DFT results

chalcopyrite ZnGeSb2, (001) in-plane biaxial strain of +1.5% by PET-OMAD-S (machine-learned potential) -> minimum optical phonon frequency ω_min at the Γ point (imaginary modes negative) 51.44 1/cm
BaGa2ZrO6 in P-1 by r2SCAN -> density 5.19 g cm⁻³, energy above the lowest-energy combination of other phases 36 meV/atom, cohesive energy per atom 5.83 eV/atom
Al(001) deposited on YAlO3(001) (orthorhombic perovskite structure) by r²SCAN+rVV10 (remark: this method failed a lab check: a work of adhesion's change between two substrates) -> W_sep 1.43 J/m^2, adhesion work (no more than twice the surface energy of the metal) 1.43 J/m^2, contact angle θ 79 degrees
Al2MnSe2S2 in C2, no. 5, (010) face, outermost layer half a plane of Al, subsurface 2 Se, from the bulk band edges by HSE06 -> surface ionization potential 7.97 eV
24R-SiC, point defect Vac_C, site 3a: 0 0 0.24 by DD-RSH-CAM -> (2+/+) charge transition level above the VBM 1.67 eV, (2+/+) charge transition level below the CBM 1.17 eV, (+/0) charge transition level above the VBM 1.87 eV, donor ionization energy (+/0) 0.97 eV
β-SiB3, point defect In_Si, Wyckoff position 8h (0, 0.15, 0.0), at the chemical potential limit most favourable to the defect by r²SCAN with HSE06 band edges -> formation energy (EF = Eg/2) 1.92 eV
Ag2Ga2TeSe3 in C2, Se vacancy, site 4c at 0.25 0.23 0.29 by r²SCAN+rVV10 with HSE06 band edges -> (2+/0) charge transition level above the VBM 0.19 eV, (2+/0) charge transition level below the CBM 1.17 eV, acceptor ionization energy (0/−) 1.05 eV, (0/−) charge transition level below the CBM 0.32 eV
Au4Sc3Ca in R-3m, no. 166 by r2SCAN -> 3d orbital population per Sc atom (occupied states) 1.9, DOS-weighted average of E − EF over occupied Sc 3d states -2.36 eV, 5d orbital population per Au atom (occupied states) 9.6, DOS-weighted average of E − EF over occupied Au 5d states -5.10 eV
PbIn4Sr3 in Cmcm, no. 63 by r2SCAN -> R(450 nm) 63 %, R(550 nm) 59 %, R(633 nm) 56 %, R(650 nm) 56 %
wurtzite GaP in P63mc by B3LYP -> calculated band-gap energy 2.62 eV [experiment: GaP (wurtzite, P63mc): band gap = 2.13 eV (nanostructure, 4 K)]
Ti3Nb3Sn2 in R32, (10-14) surface by r2SCAN -> work function φ 3.85 eV
Sr3BO5 in I4/mcm, no. 140 by r2SCAN -> R(450 nm) 5 %, R(550 nm) 3 %, R(633 nm) 3 %, R(650 nm) 3 %